Q: What does r2SCAN meta-GGA give for Mo4WTa3 (P4/mmm, No. 123)?
A: The imaginary part of the interband dielectric function at 0.5 eV is 42, the imaginary part of the interband dielectric function at 0.75 eV is 31, the imaginary part of the interband dielectric function at 1 eV is 29, the imaginary part of the interband dielectric function at 1.25 eV is 32, the imaginary part of the interband dielectric function at 1.5 eV is 28 and the imaginary part of the interband dielectric function at 2 eV is 18.

Q: What does r2SCAN meta-GGA give for PdIr4B4 (P-1, No. 2)?
A: The mean ε2 over 800–2500 nm (interband only, no Drude term) is 29.

Q: What does r2SCAN meta-GGA give for garnet-type Y2Sr3Ge3O12?
A: The Fröhlich α (electrons) is 2.05, the polaron binding energy for electrons is 128 meV, the electron polaron mass is 0.63 m0 and the mean longitudinal optical phonon energy is 61 meV.

Task: estimate the r²SCAN+rVV10 result for BaCuSb (P63/mmc).
Answer: density of states at the Fermi energy 0.060 per eV per atom

Task: estimate the r2SCAN meta-GGA result for Li2GeN2 (P21/c, No. 14).
Answer: bulk modulus 89 GPa

Task: estimate the HSE06 with spin–orbit coupling result for electrons in Sc2GeSe4 (Fd-3m).
Answer: Seebeck coefficient S at T = 900 K and doping concentration 1e+18 cm⁻³ -566 μV/K, Seebeck coefficient S at T = 900 K and doping concentration 1e+19 cm⁻³ -565 μV/K, Seebeck coefficient S at T = 900 K and doping concentration 1e+20 cm⁻³ -370 μV/K and Seebeck coefficient S at T = 900 K and doping concentration 1e+21 cm⁻³ -177 μV/K

Q: What does r2SCAN meta-GGA give for Ca2GdBiO6 (R3)?
A: The net magnetization is 0.70 Bohr magnetons per atom.

Q: What does r2SCAN meta-GGA give for IrCo4Pt (P-3m1)?
A: The bulk modulus is 239 GPa.

Task: estimate the r2SCAN meta-GGA result for Mo3Si on O-terminated diamond(001).
Answer: interfacial energy σ -1.13 J/m²

Q: What does GGA-PBEsol give for Cd2Ca3Se4Te (Cm, No. 8) (remark: doubtful: the cell and its end members may not have kept one structure)?
A: The Ca5Se4Te–Cd5Se4Te mixing energy (I4/m endmembers as reference) is 17.25 meV/atom.

Q: What does r2SCAN meta-GGA give for ReK2H9 (P-62m, No. 189)?
A: The u_rms of K along c at 298 K is 0.162 Å, the r.m.s. amplitude of thermal vibration of K transverse to the c-axis at T = 298 K is 0.166 Å, the u_rms of Re along c at 298 K is 0.124 Å, the r.m.s. amplitude of thermal vibration of Re transverse to the c-axis at T = 298 K is 0.128 Å, the u_rms of H along c at 298 K is 0.196 Å and the r.m.s. amplitude of thermal vibration of H transverse to the c-axis at T = 298 K is 0.213 Å.

Q: What does PBE0 give for Hf incorporated on the Al sublattice next to an interstitial H atom (Hf(Al)–H(i)) in AlN?
A: The binding energy (Hf(Al) (q = +1) + H(i) (q = +1) ⇌ (Hf(Al)-H(i)) (q = +2), positive = bound) is -0.39 eV, the binding energy (Hf(Al) (q = +1) + H(i) (q = -1) ⇌ (Hf(Al)-H(i)) (q = 0), positive = bound) is 1.31 eV and the binding energy (Hf(Al) (q = 0) + H(i) (q = -1) ⇌ (Hf(Al)-H(i)) (q = -1), positive = bound) is 0.81 eV.

Task: estimate the HSE06 hybrid DFT result for C incorporated on the As sublattice next to C incorporated on the As sublattice (C(As)–C(As)) in CuAu-type In0.5Ga0.5As (atomically ordered alloy).
Answer: binding energy (C(As) (q = -1) + C(As) (q = -1) + 4 h⁺ ⇌ (C(As)-C(As)) (q = +2), positive = bound) 1.49 eV and binding energy (C(As) (q = -1) + C(As) (q = -1) ⇌ (C(As)-C(As)) (q = -2), positive = bound) -0.32 eV

Q: What does HSE06 with spin–orbit coupling give for holes in β-As2Te3 (R-3m)?
A: The Seebeck coefficient S at T = 300 K and doping concentration 1e+18 cm⁻³ is 451 μV/K, the Seebeck coefficient S at T = 300 K and doping concentration 1e+19 cm⁻³ is 258 μV/K, the Seebeck coefficient S at T = 300 K and doping concentration 1e+20 cm⁻³ is 104 μV/K and the Seebeck coefficient S at T = 300 K and doping concentration 1e+21 cm⁻³ is 45 μV/K.

Q: What does r2SCAN meta-GGA give for Ga2Ba4O7 (010) (P21/c, No. 14) (Ba-terminated, with Ba2O beneath)?
A: The ESS − EV (filled surface states) is 0.28 eV and the average surface stress (fxx + fyy)/2 (positive in tension) is 0.4 N/m.

Q: What does r2SCAN meta-GGA give for Mg7Al3 (C2/m)?
A: The shear modulus is 29.7 GPa, the Young modulus is 74.4 GPa, the transverse contraction ratio is 0.25, the theoretical density is 2.06 g/cm^3, the bulk modulus is 50.4 GPa and the Ranganathan–Ostoja-Starzewski anisotropy index is 0.08.

Task: estimate the r²SCAN+rVV10 result for SnAlBrCl4 (C2/m, No. 12).
Answer: theoretical density 2.68 g/cm^3

Q: What does r2SCAN meta-GGA give for Ru2LaAs2 (I4/mmm, No. 139)?
A: The formation enthalpy is -0.86 eV atom⁻¹.

Q: What does r2SCAN meta-GGA give for Li3GdP2 (P-3m1) (at 600 K)?
A: The upper cut-off frequency enclosing 50% of the integrated spectral thermal conductivity κ(ω) for 100 nm grains is 66 cm^-1 and the upper cut-off frequency enclosing 90% of the integrated spectral thermal conductivity κ(ω) for 100 nm grains is 229 cm^-1.

Task: estimate the HSE06 hybrid DFT result for Pd4Sc3Mg2 (10-10) (P-3m1, No. 164) (t_film = 7.9 Å) (remark: doubtful: it includes the strain energy of another functional's geometry).
Answer: surface energy σ 1.30 J/m²

Q: What does HSE06 with spin–orbit coupling give for conduction-band electrons in AlBaH5 (Pna21, No. 33)?
A: The Seebeck coefficient S at T = 300 K and doping concentration 1e+18 cm⁻³ is -621 μV/K, the Seebeck coefficient S at T = 300 K and doping concentration 1e+19 cm⁻³ is -424 μV/K, the Seebeck coefficient S at T = 300 K and doping concentration 1e+20 cm⁻³ is -238 μV/K and the Seebeck coefficient S at T = 300 K and doping concentration 1e+21 cm⁻³ is -88 μV/K.

Task: estimate the r2SCAN meta-GGA result for La3B2N4 (Immm).
Answer: unsigned quadrupole coupling constant (QCC) of N 1.21 MHz and highest NQR transition frequency for N 1.06 MHz

Q: What does r²SCAN+rVV10 give for Zr3GeTe3 (R3m, No. 160)?
A: The shear modulus is 29 GPa and the Young modulus is 74 GPa.

Q: What does HSE06 hybrid DFT give for ZnLaSbO (P4/nmm, No. 129)?
A: The formation enthalpy is -1.88 eV atom⁻¹.

Task: estimate the PBE0-1/3+SOC result for GaIn2PSb2 (P3m1, No. 156) (with the lattice vectors of In2GaAsSb2) (remark: doubtful: a control may not isolate what it is meant to, or may not be quite as described).
Answer: computed minimum direct band gap 0.544 eV

Q: What does r²SCAN+U give for AlMnF5 (C2/c, No. 15)?
A: The average spin moment ms per Mn site including the moments it induces is 5 μ_B.

Q: What does MACE-MPA-0+D3(BJ) (machine-learned potential) give for Bi2Cu2O2SSe (P4mm, No. 99) (+1.2% [001] uniaxial strain)?
A: The lowest ω_opt(Γ) (< 0 if imaginary) is 53.09 cm^-1.

Q: What does r2SCAN meta-GGA give for GaRhGe2 (Cmcm, No. 63)?
A: The product of resistivity and electron mean free path along the least favourable axis is 46.2 ×10⁻¹⁶ Ω m².

Task: estimate the r2SCAN meta-GGA result for PtNiYLa (Amm2, No. 38).
Answer: elastic modulus c44 26.4 GPa, elastic modulus c55 34.6 GPa and elastic modulus c66 26.7 GPa

Task: estimate the r²SCAN+rVV10 result for Pu2CaTl3Te6 (C2/m, No. 12).
Answer: net magnetization 0.00 Bohr magnetons per atom

Task: estimate the r²SCAN shifted to the HSE06 gap result for Cu2Al2TeSe3 (C2).
Answer: computed absorption edge offset above Eg 0.14 eV, E_onset (direct absorption, α = 10/μm) 3.31 eV, direct absorption coefficient at 589 nm 0.22 per μm and ideal solar conversion efficiency of a 0.5 micron thick PV cell without phonon-assisted absorption 17.0 %

Task: estimate the GGA-PBE result for GdK3F6 (P21/c, No. 14).
Answer: length of lattice vector a 6.445 Å, unit-cell edge length b 6.686 Å, cell length c 11.172 Å and β 124.24 deg
In experiments on it, a = 6.376, b = 6.592 Å (single crystal, single-crystal X-ray diffraction, on the paper's own axes).